Simulation summary

Within HSE, melt-quenched amorphous Si0.63Al0.37O1.56N0.17 (remark: a learned potential made the glass) is found to have a calculated band gap including tail states of 5.159 eV. Within r2SCAN+rVV10, BiFeO3(11-20) on top of LaCrO3(100) is found to have a work of separation of 3.06 J/m2, a d_min (film–substrate) of 1.93 angstrom and an interface dipole Δ of 0.52 eV. Cs8CmO6 in P-1 was studied in r2SCAN+rVV10, where its energy above the ground-state hull equals 38 meV per atom, its atomisation energy per atom equals 3.42 eV/atom, its mass density equals 5.72 g/cm3, its net magnetic moment equals 6 μB per formula unit and its ΔH_f (incl. SOC) equals -1.601 eV/atom. C10H13BiCl2O2 in P-1 was studied in r2SCAN+rVV10, where its mean Bader effective charge Q_B of H equals 0.06 e, its mean Bader effective charge Q_B of C equals 0.13 e, its mean Bader effective charge Q_B of Bi equals 1.65 e, its mean Bader effective charge Q_B of O equals -1.13 e and its mean Bader effective charge Q_B of Cl equals -0.68 e. The (110) face of AlMn2Si in P4/mmm (slab thickness = 4.1 Å) was studied in GGA-PBEsol, where its density of states within about 0.2 eV of the Fermi energy equals 0.633 states/eV per atom, its spin polarization ratio near the Fermi energy equals -20.56 % and its max. atomic spin moment m_s equals 2.443 μ_B. When LiGaO2 (Pna21) is measured, the refractive index is 1.7131 (at 1064 nm, least principal value) and the electronic permittivity is 3.05 (along a). α-LiGaO2 in R-3m was studied in r2SCAN shifted to the HSE06 gap, where its refractive index in the long-wavelength limit equals 1.82, its ε_∞ equals 3.30, its refractive index at 589 nm equals 1.84, its optical anisotropy Δn in the long-wavelength limit equals 0.054, its optical birefringence at 589 nm equals 0.057 and its ν_d equals 58. Within r²SCAN, Au4RhMg5 in P4/mmm is found to have an elastic modulus c11 of 125 GPa, an elastic modulus c12 of 85.7 GPa, an elastic modulus c13 of 86.9 GPa, an elastic modulus c33 of 120 GPa, an elastic modulus c44 of 60.9 GPa and an elastic modulus c66 of 62.8 GPa. Within HSE06 + SOC, Ca2GeSe3 in Immm is found to have an intrinsic electrical conductivity in the a direction divided by the relaxation time at 900 K of 3.4e-05 ×10¹⁸ per Ω m s and an intrinsic electrical conductivity in the b direction divided by the relaxation time at 900 K of 0.0010 ×10¹⁸ per Ω m s. Co5AgSe8 in Cm was studied in r²SCAN, where its mean Bader effective charge Q_B of Ag equals 0.36 e, its mean Bader effective charge Q_B of Co equals 0.58 e and its mean Bader effective charge Q_B of Se equals -0.41 e. Within r2SCAN+D3(BJ), SnZrTiS6 in Cm is found to have a Sn–neighbour distance averaged over the 6 closest atoms of 2.560 angstrom and a Zr–neighbour distance averaged over the 6 closest atoms of 2.558 angstrom. Ga2Nb3 in P4/mbm was studied in r²SCAN, where its interband ε_2 at 0.5 eV equals 48, its interband ε_2 at 0.75 eV equals 39, its interband ε_2 at 1 eV equals 31, its interband ε_2 at 1.25 eV equals 29, its interband ε_2 at 1.5 eV equals 25 and its interband ε_2 at 2 eV equals 20. NbMn2Ni9 in P4/mmm was studied in r²SCAN (remark: the magnetic order is undecided), where its maximum local magnetic moment equals 3.67 μ_B, its J_s equals 0.95 T, its absolute value of the spin polarization at E_F equals 18 % and its ferromagnetic stabilization energy relative to the lowest competing magnetic order equals 0.0 meV per magnetic atom. RuCoLa4 in P2_1/c was studied in r²SCAN, where its bulk modulus K equals 45 GPa. Within r²SCAN, ZnNiLa2 in P2_1/m is found to have an intensity reflection coefficient at 450 nm of 52 %, an intensity reflection coefficient at 550 nm of 56 %, an intensity reflection coefficient at 633 nm of 56 % and an intensity reflection coefficient at 650 nm of 58 %. In4Ni2Ho5 in Pbam was studied in r²SCAN, where its plasma frequency equals 2.94 eV, its square root of the mean-square Fermi velocity equals 3.46 ×10⁵ m/s, its product of electrical resistivity ρ and carrier mean free path λ equals 22.0 ×10⁻¹⁶ Ω m², its ω_p,min equals 1.73 eV, its plasma frequency along the direction where it is highest equals 4.12 eV and its ρλ product along the best axis equals 12.9 ×10⁻¹⁶ Ω m². Within r²SCAN, Sc2YN3 in P-3m1 is found to have a Pugh's ductility index (B/G) of 1.32, a v_l of 8.93 km s⁻¹, a transverse wave speed c_T of 5.48 km s⁻¹, a mean sound speed of 6.05 km s⁻¹, a characteristic Debye temperature Θ of 777 K and a minimum lattice thermal conductivity of 2.1 W/m·K.